First-principles data

Measurements on AgIn5S8 (alloy, Fd-3m) find an electron mass of 0.2 m_e (fit to temperature-dependent Hall data). silver indium sulfide (AgIn5S8) (space group C2) was studied in r2SCAN+rVV10, where its electron effective mass in a direction tilted 6 degrees from the perpendicular to the ab plane equals 0.20 m0, its effective electron mass at 6° to the a direction equals 0.21 m0 and its m_e*[010] equals 0.23 m0.
Within r2SCAN+rVV10 with HSE06 band edges, a hexagonal InGaO3(0001)/rhombohedral Th3N4(0001) stack is found to have a valence band offset (InGaO3 relative to Th3N4) of -3.30 eV and a conduction band offset (InGaO3 relative to Th3N4) of -2.23 eV.
Ba3OS2 (space group P-3m1) was studied in r²SCAN, where its softest optical mode frequency at q = 0 (negative if unstable) equals 54.14 1/cm.
Within WC, Ta3ZrW2 (space group P4/mmm) (+3% uniaxial strain along [001]) is found to have a density of electronic states g(E) within roughly 0.2 eV on either side of the Fermi level of 0.978 states/eV per atom.
HfFeZn2 (space group Cmcm) was studied in r2SCAN+SOC, where its m_orb(Zn) for M ∥ b equals -0.002 μ_B, its orbital moment per Fe atom (M ∥ c) equals 0.077 μ_B and its orbital moment per Zn atom (M ∥ c) equals 0.001 μ_B.
Within r²SCAN, NaOPaSe2 (space group Cmcm) is found to have a convex hull distance ΔE_hull of 45 meV atom⁻¹, a crystal binding energy relative to isolated atoms of 5.22 eV atom⁻¹, a D_calc of 6.22 g cm⁻³ and a formation energy with SOC of -2.167 eV atom⁻¹.
manganese iridium sulfide (MnIrS3) (space group R-3) was studied in r²SCAN, where its size of the spin moment per manganese atom with spin-orbit interaction included equals 3.89 μ_B and its total spin moment M_spin with spin–orbit coupling (SOC) equals 4.01 μB per formula unit.
A neutral Se vacancy in CdI2-type Se2Zr (Se-rich) was studied in r2SCAN+rVV10, where its energy of formation with atoms fixed at their unrelaxed positions equals 3.99 eV and its ΔM_net equals 0.0 μ_B.
Within HSE06+D3, defect chalcopyrite Ga2S4Zn (space group I-4) is found to have an enthalpy of formation of -0.89 eV atom⁻¹.
CoMo2O10Sb2 (space group C2/c) was studied in r2SCAN+U, where its per-atom electron population of the occupied Co(3d) states equals 7.1, its band center ε_3d − E_VBM of occupied Co states equals -2.52 eV, its per-atom electron population of the occupied Mo(4d) states equals 3.3, its band center ε_4d − E_VBM of occupied Mo states equals -4.57 eV, its per-atom electron population of the occupied Sb(5s) states equals 1.5 and its band center ε_5s − E_VBM of occupied Sb states equals -5.78 eV.
barium hafnium nitride (BaHfN2) (space group P4/nmm) was studied in HSEsol, where its low-frequency dielectric constant equals 26.9.
Within r²SCAN, zirconium nickel aluminum antimonide (Zr2Ni2AlSb) (space group I-42d) is found to have a ΔE(VB1–VB2) of 0.00 eV.